Zn4AuAgLa2 [Amm2, no. 38] by r2SCAN => interband ε2 (3 eV) 9.5, interband ε2 (5 eV) 5.8
Al4PtCuIr2 [C222, no. 21] by PET-OMAD-S (machine-learned potential) => volume 13.7 Å³/atom
Ti5In6 [Immm] by r2SCAN => elastic constant (C11) 140 GPa, elastic constant (C12) 62.7 GPa, elastic constant (C13) 52.3 GPa, elastic constant (C22) 110 GPa, elastic constant (C23) 74.6 GPa, elastic constant (C33) 132 GPa
Ru4Gd3Si12 [Cmce, no. 64] by r2SCAN => log moment slope with log volume 0.01, hydrostatic bulk modulus 153 GPa
Pt3MgO6 [Cmmm, no. 65], T = 300 K by r2SCAN => lattice thermal conductivity 30 W/(m K), isotopically pure lattice thermal conductivity 31 W/(m K), lattice thermal conductivity in 100 nm grains 14 W/(m K), lattice thermal diffusivity 11 mm²/s, isochoric heat capacity 2.67 MJ/(m³ K), heat capacity weighted anharmonic linewidth percent of frequency 0.96
Nb12Ta7N20(10-11) [R-3m, no. 166] by r2SCAN => surface energy 2.40 J/m2
Pd3Te2 [P-421m] by the RPA on formation and cohesion (on r2SCAN's orbitals) => cohesive energy by the RPA 3.33 eV per atom, formation energy by the RPA -0.30 eV per atom
ferroelectric orthorhombic HfO2 (110) on a monoclinic As2Se3 (010) substrate by r2SCAN+rVV10 with HSE06 band edges => valence offset (film less substrate) -1.49 eV, conduction offset (film less substrate) 2.59 eV
YCd4O10B3 [Cm, no. 8] by r2SCAN => volume 11.9 Å³/atom; vs observed: volume 11.94 Å³/atom (293 K, diffraction)
Cr4BaSb2O12 [I4/m, no. 87] by r2SCAN+U shifted to the HSE06 gap => refractive index at long wavelengths 1.99, electronic permittivity 3.94, refractive index at 589 nm 2.02, birefringence at long wavelengths 0.081, birefringence at 589 nm 0.087, Abbe number 36
La2S3 [Pnma] by RPBE => energy of formation -2.13 eV/atom; vs observed: formation enthalpy -1287 kJ/mol (orthorhombic)
CoAsS [Pmn2_1, no. 31] by HSE06 => volume 14.6 Å³/atom; vs observed: CoAsS (Pca21): volume 14.49 Å³/atom (diffraction)